Calculated properties

* Tl2CsBrF2 (space group P2_1/m, No. 11): r2SCAN+rVV10 modulus of the bromine nuclear quadrupole coupling e²Qq/h 32.2 MHz, max. NQR freq. (Br) 17.5 MHz, principal component of the electric field gradient at the fluorine site 3.86 ×10²¹ V/m², asymmetry parameter of the electric field gradient at F 0.79
* LaAu3Al2 (space group Cmmm): r2SCAN meta-GGA interband contribution to ε_2 at 3 eV 9.7, interband contribution to ε_2 at 5 eV 8.0
* PtFe5 (space group P4/mmm, No. 123): r2SCAN meta-GGA interband contribution to ε_2 at 0.5 eV 55, interband contribution to ε_2 at 0.75 eV 38, interband contribution to ε_2 at 1 eV 28, interband contribution to ε_2 at 1.25 eV 26, interband contribution to ε_2 at 1.5 eV 23, interband contribution to ε_2 at 2 eV 22
* CaSr3Ge4 (space group Cm, No. 8): r2SCAN meta-GGA mean interatomic distance between strontium and its 15 nearest neighbouring atoms 3.662 angstrom, mean interatomic distance between calcium and its 15 nearest neighbouring atoms 3.652 angstrom
* cadmium selenide (CdSe) (space group R3m, No. 160): Stillinger-Weber (force field) average volume per atom 27.7 A^3/atom; vs expt.: CdSe (P63mc): volume 28.05 Å³/atom (diffraction)
* Sr4Si2O7F2 (space group P2_1/c, No. 14): r2SCAN meta-GGA shortest Si–O distance 1.62 angstrom, shortest Sr–F distance 2.43 angstrom, shortest Sr–O distance 2.46 angstrom
* Sc2NbCo5B2 (space group P4/mbm): r2SCAN meta-GGA logarithmic derivative of the magnetic moment with respect to volume 2.27, bulk modulus B 196 GPa
* Rh5MnS (space group P4/mmm, No. 123): r2SCAN meta-GGA Mn 3d orbital occupancy per atom 5.5, centroid of the occupied Mn 3d PDOS (E_F = 0) -2.70 eV, Rh 4d orbital occupancy per atom 8.3, centroid of the occupied Rh 4d PDOS (E_F = 0) -2.73 eV, S 3p orbital occupancy per atom 4.1, centroid of the occupied S 3p PDOS (E_F = 0) -7.08 eV
* cobalt ultraphosphate (CoP4O11) (space group P2_1/c, No. 14): r2SCAN+U volumetric mass density 2.84 g/cm³
* C10H17NO3 (space group P2_1, No. 4): HSE06 hybrid DFT calculated band gap 6.36 eV
* mercurous fluoride (HgF) (space group I4/mmm, No. 139): BLYP average volume per atom 22.2 A^3/atom; vs expt.: volume 18.25 Å³/atom (diffraction)
* Fm-3m Ag(111) on P-3m1 SnSe2(0001): r2SCAN+rVV10 (remark: this method failed a lab check: work of separation) ideal work of separation 1.02 J m⁻²
* In4GeBi2Te (space group I-42m): r2SCAN meta-GGA enthalpy of formation -0.15 eV atom⁻¹
* ThAgKS3 (space group Cmcm, No. 63): HSE06 hybrid DFT calculated band gap 3.35 eV
* C18H5 (space group P2/m, No. 10): evGW0 calculated band gap 1.28 eV
* boron oxide (B2O3) (space group P-6, No. 174), NSP calculation: r2SCAN meta-GGA volumetric mass density 1.61 g/cm³, cohesive energy of the solid 6.68 eV atom⁻¹; vs expt.: B2O3 (amorphous): density 1.844 g/cm³ (298 K, glass, 18-25 C); B2O3 (phase not stated): cohesive energy 6.467 eV per atom (heats of formation)